[GW (G₀W₀@PBE)] ScGa₂N₃ [No. 186]: theoretical direct band gap = 3.042 eV
[DFT-PBEsol] MgZnSe2 [R-3m], -1% biaxial strain in the (0001) plane: shear modulus (VRH average) = 40.17 GPa, VRH-averaged elastic modulus E = 102.7 GPa, c11 = 135.4 GPa, c12 = 52.84 GPa, c13 = 44.91 GPa
[MS2] AlGaInAs₃ [No. 44] (remark: doubtful: it includes the strain energy of another functional's geometry): formation energy = -0.37 eV/atom
[DFT-r2SCAN] KCa₄B₃O₉ [No. 38]: theoretical bandgap = 5.24 eV
[a test of r2SCAN+U+rVV10's magnetic order (no splitting calculated)] NiTeO₄ [No. 14]: average altermagnetic spin splitting (HSE06) = 0.000 eV
[DFT-PBEsol] Hf₆Sc₂Lu [No. 160]: total magnetic moment per atom = 0.00 μB per atom
[MACE-MPA-0 (machine-learned potential)] Pb₆SSe₃Te₂ [No. 156], Li-for-Pb substitution (site 6 of 6), 1-in-18 replacement: ΔE_sub = -0.62 eV
[DFT-PBEsol] carborundum [No. 156], under biaxial strain of +1.5% in the (0001) plane: theoretical direct band gap = 2.282 eV [experimental value: unstrained SiC (cubic, F-43m): smallest direct gap 6.0 eV (300 K)]
[DFT-r2SCAN] ZnNa₂S₂ [No. 72]: theoretical bandgap = 3.10 eV
[DFT-r2SCAN] Al₂InAu₂ [No. 194]: total magnetic moment per atom = 0.00 μB per atom
[DFT-PBEsol] Mo₃Ag [No. 123]: compression modulus = 209 GPa
[DFT-PBEsol] SrHg [Pm-3m]: cell length a = 3.924 Å, density ρ = 7.923 g/cm^3, mean nearest-neighbor separation = 3.398 Å, average distance between Sr and its 8 nearest neighbours = 3.398 Å [experimental value: a = 3.946 Å (Guinier powder X-ray diffraction)]
[DFT-PBEsol] LiSi₁₁BO₂₄ [No. 1]: total magnetic moment per atom = 0.00 μB per atom
[r2SCAN+D4] CdBiO₂Cl [No. 11]: density ρ = 6.91 g/cm^3, energy relative to the most stable decomposition products = -17 meV per atom
[DFT-r2SCAN] BeCd₃Te₄ [No. 215] (remark: without LO-TO splitting): maximum zone-center phonon frequency (no LO-TO splitting) = 383 1/cm
[DFT-HSE06] BeAg₂SiTe₄ [No. 82]: theoretical bandgap = 1.70 eV